Simulation summary

At the PBEsol+SOC level, tetragonal U2N2Te (space group I4/mmm, No. 139) shows a net moment of 0.7 μB/atom. According to r2SCAN+rVV10, monoclinic PdPaBr6 (space group C2/m, No. 12) has a net moment of 0.0 μB/atom. In the lab, Ba2CdReO6 (I4/m) shows a saturation moment per atom of 0.021 μB (polycrystal, 2 K, magnetometry at 7 T). According to r²SCAN, cubic Ba2CdReO6 (space group Fm-3m, No. 225) has a net moment of 0.1 μB/atom. According to r2SCAN+rVV10, hexagonal MnAu5 (space group P-62m, No. 189) (shear strain of +6.75% between the [0001] and [1-100] directions) has a net moment of 0.8 μB/atom. According to r²SCAN, tetragonal Na2BaSiS4 (space group I-42m, No. 121) has a net moment of 0.0 μB/atom. At the r²SCAN level, Ca2CdIrO6 (space group R-3) shows a net moment of 0.0 μB/atom. According to r2SCAN+rVV10, Fe4CoNi15 (space group P4/mmm) (at 12 GPa) has a net moment of 1.2 μB/atom. According to r²SCAN, trigonal ordered Mg4Ta0.125Nb1.875O9 (space group P3, No. 143) has a net moment of 0.0 μB/atom.